{"formula": "LaIrGe3", "sg": "I4mm, #107", "xc": "PBEsol + SOC", "EPC constant λ": 0.31, "percentage of the electron-phonon coupling constant λ from the three lowest branches [%]": 25, "superconducting transition temperature [K]": 0.00, "anisotropic superconducting transition temperature [K]": 0.00, "electronic specific heat coefficient γ including electron-phonon enhancement [mJ/(K² mol of formula units)]": 4.6, "sum of the spin-up and spin-down DOS at the Fermi energy [per eV per atom]": 0.30, "expt.": "Sommerfeld coefficient 4 mJ/(mol K²) (below 8 K, from the heat capacity, on a polycrystal)"}
{"formula": "A15 Nb3Sb", "xc": "PBEsol + SOC", "EPC constant λ": 0.30, "percentage of the electron-phonon coupling constant λ from the three lowest branches [%]": 12, "superconducting transition temperature [K]": 0.00, "anisotropic superconducting transition temperature [K]": 0.00, "electronic specific heat coefficient γ including electron-phonon enhancement [mJ/(K² mol of formula units)]": 3.7, "sum of the spin-up and spin-down DOS at the Fermi energy [per eV per atom]": 0.30, "expt.": "electron–phonon coupling constant 0.3 (A-15, average over Fermi surface, heat capacity), superconducting temperature 0.2 K (A15), Sommerfeld coefficient 4.4 mJ/(mol K²) (A15, heat capacity)"}
{"formula": "LuCoC2", "sg": "Amm2, #38", "xc": "DFT-r2SCAN", "EPC constant λ": 0.32, "percentage of the electron-phonon coupling constant λ from the three lowest branches [%]": 20, "superconducting transition temperature [K]": 0.00, "anisotropic superconducting transition temperature [K]": 0.12, "electronic specific heat coefficient γ including electron-phonon enhancement [mJ/(K² mol of formula units)]": 5.2, "sum of the spin-up and spin-down DOS at the Fermi energy [per eV per atom]": 0.42, "expt.": "Sommerfeld coefficient 5.92 mJ/(mol K²) (from 1.7 to 7.7 K, from the heat capacity, on a single crystal)"}
{"formula": "C15 LaNi2", "xc": "DFT-r2SCAN", "EPC constant λ": 0.36, "percentage of the electron-phonon coupling constant λ from the three lowest branches [%]": 54, "superconducting transition temperature [K]": 0.00, "anisotropic superconducting transition temperature [K]": 0.14, "electronic specific heat coefficient γ including electron-phonon enhancement [mJ/(K² mol of formula units)]": 4.4, "sum of the spin-up and spin-down DOS at the Fermi energy [per eV per atom]": 0.46, "expt.": "LaNi2 (phase not stated): Sommerfeld coefficient 12.519 mJ/(mol K²) (low-temperature heat capacity)"}
{"formula": "beta-tungsten", "xc": "DFT-r2SCAN", "EPC constant λ": 0.23, "percentage of the electron-phonon coupling constant λ from the three lowest branches [%]": 12, "superconducting transition temperature [K]": 0.00, "anisotropic superconducting transition temperature [K]": 0.00, "electronic specific heat coefficient γ including electron-phonon enhancement [mJ/(K² mol of formula units)]": 0.79, "sum of the spin-up and spin-down DOS at the Fermi energy [per eV per atom]": 0.27, "expt.": "superconducting temperature 3.1 K (β); W (Im-3m): electron–phonon coupling constant 0.26 (femtosecond pump-probe reflectivity), Sommerfeld coefficient 1.01 mJ/(mol K²) (from 0.35 to 25 K, from the heat capacity)"}
{"formula": "LaCu2Si2", "sg": "I4/mmm, #139", "xc": "DFT-r2SCAN", "EPC constant λ": 0.29, "percentage of the electron-phonon coupling constant λ from the three lowest branches [%]": 35, "superconducting transition temperature [K]": 0.00, "anisotropic superconducting transition temperature [K]": 0.00, "electronic specific heat coefficient γ including electron-phonon enhancement [mJ/(K² mol of formula units)]": 4.3, "sum of the spin-up and spin-down DOS at the Fermi energy [per eV per atom]": 0.28, "expt.": "Sommerfeld coefficient 4 mJ/(mol K²) (ThCr2Si2 type, approximate)"}